{"compound": "Cs2FeBr6", "space_group": "#225", "method": "r2SCAN+rVV10", "volume [Å³/atom]": 32.1}
{"compound": "CrFe2Co2B5", "space_group": "#11", "method": "r2SCAN", "remark": "the magnetic order is undecided", "maximum local magnetic moment [μB]": 2.12, "magnetization [T]": 0.00, "Fermi-level spin polarization magnitude [%]": 0.0, "energy change from FM to the most stable non-FM ordering [meV per magnetic atom]": -1}
{"compound": "rock-salt LaSb", "space_group": "Fm-3m", "system": "-3% biaxial strain in the (001) plane, other dimensions held", "method": "PBE+D3", "(ρλ)_ab [10⁻¹⁶ Ω m²]": 77.99, "ρ × λ parallel to the c axis [10⁻¹⁶ Ω m²]": 84.54}
{"compound": "Rb2AlS2I", "space_group": "C2/m", "method": "HSEsol", "calculated direct gap E_g^dir [eV]": 4.30, "mass per unit volume [g/cc]": 3.08, "energy relative to competing phases [meV atom⁻¹]": 31}
{"compound": "B2 YZn", "space_group": "Pm-3m", "system": "-3% uniaxial strain along [001]", "method": "PBEsol", "volume [Å³/atom]": 21.7, "experiment": "unstrained YZn (Pm-3m): volume = 22.56 Å³/atom (diffraction)"}
{"compound": "B2SbP", "space_group": "P-4m2", "method": "PBEsol", "volume [Å³/atom]": 14.5}
{"compound": "PdAu2O4", "space_group": "#65", "method": "PBEsol", "volume [Å³/atom]": 14.6}
{"compound": "Sn3SeS2", "space_group": "P213", "method": "r2SCAN", "r2SCAN-calculated ε_inf": 10.16}
{"compound": "KCuMn2O6", "space_group": "#63", "method": "r2SCAN+U", "remark": "the magnetic order is undecided", "net magnetic moment μ [μB per atom]": 0.40}
{"compound": "PdPtBi4", "space_group": "#123", "method": "r2SCAN+rVV10", "width of the energy window where the principal components of Re ε differ in sign [eV]": 0.00, "chroma C*": 6, "color coordinate L*": 79, "a* (CIE 1976 L*a*b*)": 2, "colour coordinate b*": -6, "smallest principal plasma frequency ħω_p [eV]": 5.53}
{"compound": "Ge2SeS", "space_group": "#26", "method": "HSE06", "formation energy from the elements [eV atom⁻¹]": -0.22}
{"compound": "TiSiC2", "space_group": "#160", "method": "PET-MAD-S 1.6+D3(BJ) (machine-learned potential)", "min. optical phonon freq. at Γ (imag. as negative) [cm⁻¹]": 197.6, "orientation-averaged phonon thermal conductivity at 300 K [W/(m K)]": 156.3, "κ_ph(300 K) perpendicular to the c axis [W/(m K)]": 175.3, "lattice thermal conductivity in the c direction at 300 K [W/(m K)]": 118.4, "orientation-averaged phonon thermal conductivity at 300 K for isotopically pure material [W/(m K)]": 179.1}
{"compound": "Na2HgS2", "space_group": "#139", "method": "PBEsol", "remark": "doubtful", "hole conductivity effective mass (directional harmonic mean) [m₀]": 1.118}
{"compound": "LiBH4 (lithium tetrahydroborate)", "space_group": "#82", "method": "r2SCAN+rVV10", "net magnetic moment μ [μB per atom]": 0.00}
{"compound": "2H-silicon carbide", "space_group": "#186", "system": "+1% biaxial strain in the (10-10) plane", "method": "HSE06@PBE", "calculated bandgap energy [eV]": 3.12, "experiment": "unstrained SiC (2H, P63mc): band gap = 3.2 eV"}
{"compound": "BaSrH2I2", "space_group": "#99", "method": "HSE06", "calculated direct gap E_g^dir [eV]": 3.85}
{"compound": "BaCaHg", "space_group": "#107", "method": "r2SCAN", "mass per unit volume [g/cc]": 5.52, "cohesive energy E_c [eV atom⁻¹]": 1.94}
{"compound": "M-neodymium niobate", "method": "r2SCAN", "mass per unit volume [g/cc]": 6.22, "energy relative to competing phases [meV atom⁻¹]": -95}
{"compound": "MoBr6", "space_group": "#229", "method": "HSE06", "calculated bandgap energy [eV]": 1.44}
{"compound": "K8Ni2Mo3O16", "space_group": "#1", "method": "r2SCAN+U", "formation energy from the elements [eV atom⁻¹]": -1.89}
{"compound": "(C2H3N3)2(I2)", "space_group": "P-1", "method": "HSE06", "calculated bandgap energy [eV]": 3.30}
{"compound": "RbCaBi", "space_group": "#129", "method": "r2SCAN+rVV10", "bulk modulus [GPa]": 19}
{"compound": "In", "space_group": "I4/mmm", "system": "+2.4% uniaxial strain along [100], other dimensions held", "method": "r2SCAN", "mean density of states in a window of roughly ±0.2 eV centred on E_F [states/eV per atom]": 0.435, "Fermi velocity averaged over the Fermi surface [10⁵ m/s]": 15.39, "direction-averaged ω_p [eV]": 10.74, "ρ_0λ averaged over transport directions [10⁻¹⁶ Ω m²]": 7.080, "uniaxial normal stress (compression negative) [GPa]": 0.902, "experiment": "unstrained In (I4/mmm): plasma energy = 10.9 eV (unrestricted Drude plus two-Lorentz fit)"}
{"compound": "CuZnSeBr", "space_group": "#156", "system": "element: Cu", "method": "r2SCAN, with a core hole", "average Cu 2p3/2 binding energy (core-hole method) [eV]": 932.63, "range of Cu 2p3/2 core-level binding energies across sites [eV]": 1.15}
{"compound": "CoF3", "space_group": "C2/c", "system": "transition: Néel", "method": "r2SCAN+U fit to orders, mean field", "molecular-field Néel point (fit to ordered spin states) [K]": 523}
{"compound": "ThMg2", "space_group": "P6/mmm", "method": "r2SCAN", "volume [Å³/atom]": 26.7, "experiment": "ThMg2 (Fd-3m): volume = 26.23 Å³/atom (diffraction)"}
{"compound": "Mg3Cu3As4", "space_group": "P-43m", "system": "+3% biaxial strain in the (001) plane, other dimensions held", "method": "PET-OMat-S (machine-learned potential)", "total energy per atom referenced to zero strain [meV atom⁻¹]": 14.61, "half-trace of the in-plane stress tensor (compression negative) [GPa]": 3.608}
{"compound": "Hf2TaNbC4", "space_group": "#123", "method": "r2SCAN", "stiffness matrix element C33 [GPa]": 629.4, "stiffness matrix element C44 [GPa]": 196.7, "Poisson's ratio (Hill)": 0.197, "polycrystalline longitudinal sound velocity [km s⁻¹]": 6.919, "v_t (polycrystal) [km s⁻¹]": 4.252, "Debye temperature Θ_D from the average sound velocity [K]": 614.2}
{"compound": "GeP2", "space_group": "Pmc21", "system": "temperature: 300, bands: hse06, carriers: holes, doping: 19", "method": "phonons at Γ and the response to a field (r2SCAN)", "static dielectric constant used in AMSET": 8.6, "effective polar phonon energy [meV]": 36}
{"compound": "Mn2GeO6", "space_group": "#4", "method": "r2SCAN", "mass per unit volume [g/cc]": 5.56, "energy relative to competing phases [meV atom⁻¹]": 4, "cohesive energy E_c [eV atom⁻¹]": 4.98}
{"compound": "LiICl4", "space_group": "P4/n", "method": "r2SCAN+D4", "ε_s": 8.5}
{"compound": "Na6Si2O6(O2)", "space_group": "#1", "system": "compare: mixture", "method": "RPBE", "RPBE equilibrium volume [Å³/atom]": 13.79, "formation energy computed using the RPBE functional [eV atom⁻¹]": -1.852}